- BaSrMgZnN (space group Pmmm), 3 + 3 superlattice: HSE06 hybrid DFT calculated energy gap 0.0 eV
- Y2Pt2O7 (space group Pnma): HSE06 hybrid DFT magnetization M 0.0 μB/atom
- Tutton salt K2Co(SO4)2·6H2O: r2SCAN+U energy separation to the next valence band of the same spin 0.00 eV, energy separation between the spin-up and spin-down valence-band maxima 0.30 eV
- Ca2Sn2Bi (space group P4/mbm): r2SCAN+rVV10 bare Drude plasma energy 3.66 eV, lowest principal unscreened plasma frequency 3.43 eV, position of the lowest plasmon resonance 12.99 eV, LSPR quality factor −ε′/ε″ (λ = 633 nm) 0.48, α_s (opaque sample) 43 %, visible light transmission (VLT) through a 10 nm film 26 %
- Sr2Pd3Ga4Si (space group P-4m2): r2SCAN meta-GGA formation energy from the elements -0.6 eV atom⁻¹
- theta-Al2O3 (space group C2/m), at 4.5 GPa: r2SCAN meta-GGA lattice parameter along the a axis 11.69 Å, b 2.890 Å, cell parameter along the c axis 5.589 Å, crystallographic density D_x 3.698 g/cm^3, avg. NN distance r_NN 1.775 Å, shortest O nearest-neighbour distance 1.745 Å; vs lab value: Al2O3 (C2/m): a = 11.795, b = 2.91, c = 5.621 Å (powder, diffraction structure refinement, on the paper's own axes); Al2O3 (θ, C2/m) at ambient pressure: density 3600 kg/m³, or 3.6 g/cm³ (approximate value)
- LaCoGa3 (space group I4mm): LAK calculated energy gap 0.0 eV
- Na2BiNbO6 (space group R3), (11-20) slab: r2SCAN meta-GGA surface energy σ 0.9 J/m2
- wurtzite CdSe, interstitial cadmium, in the growth that favours it most: r2SCAN+rVV10 with HSE06 band edges (remark: further charges may be stable) formation energy at the VBM for charge state +2 -1.01 eV, formation energy at the VBM for charge state +1 0.32 eV, formation energy at the VBM for charge state 0 1.88 eV
- barite-type CsClO4: r2SCAN meta-GGA B_0 15 GPa; vs lab value: bulk modulus 15 GPa
- GaAlO2 (space group R-3m), electrons: r2SCAN + SOC (remark: The undoped crystal's own electrons and holes change the coefficient by 10 μV/K or more up to 10²⁰ per cm³ at 300 K, up to 10²⁰ at 600 K and up to 10²⁰ at 900 K, and the second set's often at heavier doping and lower temperature too. Those values, of which some even have their sign reversed, hang on the overlap, and on giving electrons and holes the same relaxation time. r2SCAN can close a real gap. HSE06 gives these bands a gap of 0.08 eV) maximum power factor divided by relaxation time at 600 K with a Seebeck coefficient magnitude of at least 100 μV/K 72 ×10¹⁰ W/(m K² s)
- NaCl-type YAs: r2SCAN meta-GGA mean Bader atomic volume of yttrium 15.6 Å³, mean Bader atomic volume of arsenic 33.8 Å³
- C22H14 (space group P21), Al on C's site, site 2a at 0.45 0.62 0.85, in equilibrium with the phases into which the crystal would decompose: r2SCAN+rVV10 with HSE06 band edges E_form (E_F at midgap) 3.14 eV
- γ-CaSO4 (space group P6222): r2SCAN meta-GGA high-frequency dielectric constant 2.34, phonon contribution to the static permittivity 3.61, refractive index n 1.53, birefringence magnitude 0.066, below-bandgap Fresnel reflectance 0.044, electronic polarisability 6.52 Å³ per formula unit; vs lab value: refractive index 1.505 (soluble anhydrite); CaSO4 (anhydrite, Cmcm): electronic permittivity 2.5 (polycrystal, optical frequencies), size of the birefringence 0.044 (at 589 nm, gamma minus alpha)
- orthorhombic Ni2Si: r2SCAN meta-GGA electric field gradient V_zz at Si 3.06 ×10²¹ V/m², Si quadrupolar asymmetry parameter η_Q 0.27
- TaNb2O6 (space group P42/mnm), neutral Nb vacancy, Nb-rich: r2SCAN meta-GGA unrelaxed formation energy E_f 4.87 eV